r²SCAN+rVV10 gives a-Si<sub>0.5</sub>B<sub>0.35</sub>P<sub>0.15</sub>O<sub>1.9</sub> (remark: a learned potential made the glass) a longitudinal sound velocity of 4.88 km/s and a transverse sound velocity of 2.95 km/s. vdW-DF3-opt2 gives hexagonal intermetallic PrNi<sub>5</sub> [P6/mmm] a longitudinal sound velocity of 5.24 km/s, a transverse sound velocity of 2.75 km/s and a T<sub>Debye</sub> of 380 K. In experiments on PrNi5 (P6/mmm), the Debye temperature is 230 K (hexagonal). DFT-LDA predicts that zinc-blende InP [F-43m] has a longitudinal sound velocity of 4.88 km/s, a transverse sound velocity of 2.63 km/s and a T<sub>Debye</sub> of 297 K. Experiment gives it a longitudinal speed of sound of 5.13 km/s (zincblende, 300 K), a transverse speed of sound of 3.103 km/s (zincblende, 300 K, one of two shear modes) and a Debye temperature of 321 K (zincblende, 0 K). optB88-vdW predicts that SmPd2Al3 [P6/mmm] has a longitudinal sound velocity of 5.28 km/s, a transverse sound velocity of 2.91 km/s and a T<sub>Debye</sub> of 368 K. SCAN gives orthorhombic cesium tetrachlorocuprate [Pnma] a longitudinal sound velocity of 2.53 km/s, a transverse sound velocity of 1.25 km/s and a T<sub>Debye</sub> of 129 K. r2SCAN meta-GGA gives tetragonal barium manganese arsenide [I4/mmm] a longitudinal sound velocity of 4.02 km/s, a transverse sound velocity of 2.28 km/s and a T<sub>Debye</sub> of 262 K. Measurements on BaMn2As2 (I4/mmm) find a Debye temperature of 246 K (tetragonal ThCr2Si2-type, calorimetric, low-temperature heat capacity).